| Compound | Symmetry | experiment | Theory | Remark | Result |
|---|---|---|---|---|---|
| NbVFe2 intermetallic | #123 | - | r2SCAN meta-GGA | - | magnetic ordering (Curie) temperature 1120 K; mean-field transition temperature TMF 1590 K; Curie-Weiss temperature θCW -1690 K; total magnon bandwidth W_mag 740 meV |
| V3O4F2 | #2 | - | r2SCAN+U | - | magnetic ordering (Curie) temperature 153 K; mean-field transition temperature TMF 248 K; Curie-Weiss temperature θCW 197 K; total magnon bandwidth W_mag 191 meV; spin wave stiffness D 93 meV Å²; exchange stiffness parameter 1.9 pJ/m |
| Bi2InCrO6 (bismuth indium chromium oxide) | #14 | - | r2SCAN+U | - | magnetic ordering (Curie) temperature 6.8 K; mean-field transition temperature TMF 9.9 K; Curie-Weiss temperature θCW 9.9 K; total magnon bandwidth W_mag 3.1 meV; spin wave stiffness D 5.5 meV Å²; exchange stiffness parameter 0.05 pJ/m |
| V5Ru2Rh intermetallic | #139 | - | r2SCAN meta-GGA | - | magnetic ordering (Curie) temperature 453 K; mean-field transition temperature TMF 745 K; Curie-Weiss temperature θCW -611 K; total magnon bandwidth W_mag 725 meV |
| Cr3Mn intermetallic | #123 | - | r2SCAN meta-GGA | may be wrong, to judge by measurements | magnetic ordering (Curie) temperature 2570 K; mean-field transition temperature TMF 3620 K; Curie-Weiss temperature θCW -5840 K; total magnon bandwidth W_mag 787 meV |
| CrSbSe3 | Pnma | Curie temperature = 71 K (from Arrott plots of the magnetisation, on a single crystal) | r2SCAN+rVV10 | - | magnetic ordering (Curie) temperature 142 K; mean-field transition temperature TMF 283 K; Curie-Weiss temperature θCW 283 K; total magnon bandwidth W_mag 75 meV; spin wave stiffness D 92 meV Å²; exchange stiffness parameter 0.94 pJ/m |
| vanadium dioxide | #29 | VO2 (rutile, P42/mnm): Curie-Weiss temperature = -720 K (magnetic susceptibility) | r2SCAN+U | - | magnetic ordering (Curie) temperature 247 K; mean-field transition temperature TMF 323 K; Curie-Weiss temperature θCW 323 K; total magnon bandwidth W_mag 277 meV; spin wave stiffness D 331 meV Å²; exchange stiffness parameter 4.5 pJ/m |
| MgPtSbO6 | #163 | - | r2SCAN meta-GGA | - | magnetic ordering (Curie) temperature 141 K; mean-field transition temperature TMF 195 K; Curie-Weiss temperature θCW 195 K; total magnon bandwidth W_mag 148 meV |
| Sr2ZnPtO6 (strontium zinc platinum oxide) | #87 | - | r2SCAN meta-GGA | - | magnetic ordering (Curie) temperature 177 K; mean-field transition temperature TMF 235 K; Curie-Weiss temperature θCW 235 K; total magnon bandwidth W_mag 108 meV |
| V6MnFe intermetallic | #123 | - | r2SCAN meta-GGA | - | magnetic ordering (Curie) temperature 680 K; mean-field transition temperature TMF 1040 K; Curie-Weiss temperature θCW -1720 K; total magnon bandwidth W_mag 461 meV |
| ZnIn2CrO6 (zinc indium chromium oxide) | #1 | - | r2SCAN+U | - | magnetic ordering (Curie) temperature 30 K; mean-field transition temperature TMF 45 K; Curie-Weiss temperature θCW 45 K; total magnon bandwidth W_mag 24 meV; spin wave stiffness D 38 meV Å²; exchange stiffness parameter 0.27 pJ/m |
| CsLiMnCl6 | P312 | - | r2SCAN+U+rVV10 | - | magnetic ordering (Curie) temperature 6.9 K; mean-field transition temperature TMF 14 K; Curie-Weiss temperature θCW 14 K; total magnon bandwidth W_mag 3.7 meV |
| Lu2Mn2O7 (lutetium manganese oxide) | #227 | Curie-Weiss temperature = 59.9 K (by magnetic susceptibility, on a powder) | r2SCAN+U | - | magnetic ordering (Curie) temperature 57 K; mean-field transition temperature TMF 95 K; Curie-Weiss temperature θCW 95 K; total magnon bandwidth W_mag 23 meV; spin wave stiffness D 27 meV Å²; exchange stiffness parameter 0.55 pJ/m |
| VNi9Al2 intermetallic | #123 | - | r2SCAN meta-GGA | - | magnetic ordering (Curie) temperature 54 K; mean-field transition temperature TMF 72 K; Curie-Weiss temperature θCW 56 K |
| K2AgF4 | Cmce | Curie temperature = 26 K, Curie-Weiss temperature = 26 K (α, layered perovskite) | r2SCAN meta-GGA | - | magnetic ordering (Curie) temperature 83 K; mean-field transition temperature TMF 336 K; Curie-Weiss temperature θCW 336 K; total magnon bandwidth W_mag 447 meV |
| RbTcCl6 | R-3m | - | r2SCAN meta-GGA | - | magnetic ordering (Curie) temperature 192 K; mean-field transition temperature TMF 264 K; Curie-Weiss temperature θCW 264 K; total magnon bandwidth W_mag 135 meV |
| Cu2RuCl6 (copper ruthenium chloride) | #148 | - | r2SCAN meta-GGA | - | magnetic ordering (Curie) temperature 157 K; mean-field transition temperature TMF 213 K; Curie-Weiss temperature θCW 213 K; total magnon bandwidth W_mag 79 meV |
| MoCrRhIr intermetallic | #47 | - | r2SCAN meta-GGA | - | magnetic ordering (Curie) temperature 850 K; mean-field transition temperature TMF 1030 K; Curie-Weiss temperature θCW 1030 K; total magnon bandwidth W_mag 587 meV |
| FeCr2TiO6 (iron chromium titanium oxide) | #1 | - | r2SCAN+U | - | magnetic ordering (Curie) temperature 88 K; mean-field transition temperature TMF 146 K; Curie-Weiss temperature θCW -95 K; total magnon bandwidth W_mag 29 meV; spin wave stiffness D 66 meV Å²; exchange stiffness parameter 0.53 pJ/m |
| Ni4Al intermetallic | #87 | - | r2SCAN meta-GGA | - | magnetic ordering (Curie) temperature 198 K; mean-field transition temperature TMF 256 K; Curie-Weiss temperature θCW 256 K; total magnon bandwidth W_mag 567 meV |
| double perovskite Sr2InReO6 | - | - | r2SCAN meta-GGA | - | magnetic ordering (Curie) temperature 57 K; mean-field transition temperature TMF 74 K; Curie-Weiss temperature θCW 74 K; total magnon bandwidth W_mag 35 meV; spin wave stiffness D 98 meV Å²; exchange stiffness parameter 0.60 pJ/m |
| C14H16MnN2O6 | #14 | - | r2SCAN+rVV10 | - | magnetic ordering (Curie) temperature 0.23 K; mean-field transition temperature TMF 0.76 K; Curie-Weiss temperature θCW 0.76 K; total magnon bandwidth W_mag 0.20 meV |
| Ti3Nb2In2 intermetallic | #12 | - | r2SCAN meta-GGA | - | magnetic ordering (Curie) temperature 87 K; mean-field transition temperature TMF 124 K; total magnon bandwidth W_mag 205 meV |
| Ti4Fe5Zn | P4/mmm | - | r2SCAN meta-GGA | - | magnetic ordering (Curie) temperature 1230 K; mean-field transition temperature TMF 1520 K; Curie-Weiss temperature θCW 1450 K |
| La2TiAu3Ge4 (lanthanum titanium gold germanide) | #115 | - | r2SCAN meta-GGA | - | magnetic ordering (Curie) temperature 142 K; mean-field transition temperature TMF 255 K; Curie-Weiss temperature θCW 255 K; total magnon bandwidth W_mag 181 meV |
| KNa4Pd3F12 (potassium sodium palladium fluoride) | #204 | - | r2SCAN meta-GGA | - | magnetic ordering (Curie) temperature 20 K; mean-field transition temperature TMF 29 K; Curie-Weiss temperature θCW 29 K; total magnon bandwidth W_mag 84 meV |
| AgV2S4 (silver vanadium sulfide) | #12 | - | r2SCAN meta-GGA | - | magnetic ordering (Curie) temperature 357 K; mean-field transition temperature TMF 713 K; Curie-Weiss temperature θCW 713 K; total magnon bandwidth W_mag 434 meV |